Crystal; Space group; System; Method; Remark; Result; measured
Sc12Co7B16; P6/mmm; -; r²SCAN; the magnetic order is undecided; net magnetization 0.28 μB per atom; -
MgPtIn; P-62m; -; r²SCAN; -; "interband contribution to ε2 at 3 eV 4.8; interband contribution to ε2 at 5 eV 6.0"; -
Fm-3m Pt(100) on Cmcm SnSe(010); -; -; r2SCAN+rVV10; -; "shortest interfacial contact distance 2.51 Å; dipole potential step across the interface 1.76 eV"; -
Cu(111) on AlN(11−20) (wurtzite structure); -; -; r2SCAN+rVV10; this method failed its lab check; "work of separation (WoS) 1.71 J/m²; interfacial work of adhesion (bounded above by 2γ of the metal) 1.71 J/m²; contact angle 94 °"; -
CaPt3O6; Immm; -; r²SCAN; -; ΔEf -1.12 eV per atom; -
HoBiI6; C2; -; HSE; 4f levels left out; calculated band gap 3.47 eV; -
Al3B3P4As2; P3m1; neutral As vacancy (V_{As}) (4-fold site), 48-atom cell, from the pure elements; DFT-LDA; doubtful: it includes the strain energy of another functional's geometry; E_form 2.04 eV; -
ThAu2Al2; P4/nmm; -; r²SCAN; -; "transition temperature Tc calculated with μ* set to 0.10 0.13 K; transition temperature Tc calculated with μ* set to 0.16 0.00 K"; -
Mg2IrBi; P4/mmm; -; r²SCAN; -; mean atomic volume 20.6 A^3/atom; -
Sn3PbO8; Immm; -; HSE; -; calculated band gap 1.87 eV; -
CdSe(110) [F-43m]/InGaSb2(112) [P-4m2] [zincblende (110)] heterojunction, lattice match 2; -; -; r2SCAN+rVV10; not checked against measurements; "valence band offset of CdSe with respect to InGaSb2 -1.32 eV; conduction band offset of CdSe with respect to InGaSb2 -0.26 eV"; -
KCu2NbSe4; Ama2; -; r2SCAN+rVV10; -; mean atomic volume 25.3 A^3/atom; volume = 25.42 Å³/atom (diffraction)
β-RbNdMo2O8; -; interstitial O (O_{i}), in the growth that favours it most; r2SCAN with HSE06 band edges; -; E_form (EF at midgap) 2.26 eV; -
C8H16Au2N8Zn; C2/m; -; r2SCAN+rVV10; -; "electron effective mass for density of states calculations 1.4 m0; Nc at 300 K 3.9e+19 per cm³; energy separation between the two lowest conduction bands 1.13 eV; mh 0.48 m0; mh* (DOS) 2.4 m0; effective density of states for holes at T = 300 K 9.4e+19 per cm³"; -
Mg4Ag3Zn; R-3m; -; r²SCAN; -; "reflectivity at 450 nm 85 %; reflectivity at 550 nm 85 %; reflectivity at 633 nm 82 %; reflectivity at 650 nm 81 %"; -
(0001) ScZr2N3 surface; P-3m1; terminated by Sc over N and, on the other side, terminated by N over Zr, N and Zr; r²SCAN; -; "surface energy γ̄ (mean of top and bottom surfaces) 3.03 J/m²; mean surface stress (fxx + fyy)/2 (tension positive) -4.1 N/m"; -
Ba2TiSe4; P2_1/m; -; r2SCAN+rVV10; -; "energy above the hull (EAH) 0.0 meV per atom; crystal binding energy relative to isolated atoms 4.85 eV per atom; mass density 4.89 g cm⁻³"; -
Bi2FeTiO6; P1; -; HSE; -; calculated band gap 2.24 eV; -
scheelite-type europium(III) vanadate; -; -; r²SCAN; -; "O NQCC (absolute value) 1.79 MHz; highest zero-field quadrupole resonance frequency of the O nuclei 0.497 MHz"; -
Na2PtI6; R-3; -; r2SCAN+D3(BJ); -; mean atomic volume 34.9 A^3/atom; -
Cr2Al3; P4132; -; r²SCAN; -; "bare plasma frequency ωpl 2.05 eV; Fermi velocity vF (rms) 2.70 ×10⁵ m/s; ρ0 × λ 34.6 ×10⁻¹⁶ Ω m²"; -
Ba4Bi2S; I4/mmm; at 3 GPa; HSE; -; "calculated direct band gap 1.089 eV; mh* (harmonic average over directions) 0.494 m0"; -
V2Ni3Ir4; C2/m; -; r2SCAN + spin-orbit coupling; -; spin-only magnetisation 0.14 T; -
TlNO2 (thallous nitrite); P3_121; -; r²SCAN; -; "principal EFG component Vzz at the O site -18.9 ×10²¹ V/m²; oxygen electric field gradient (EFG) asymmetry parameter 0.55; O NQCC (absolute value) 11.7 MHz; highest zero-field quadrupole resonance frequency of the O nuclei 3.33 MHz"; -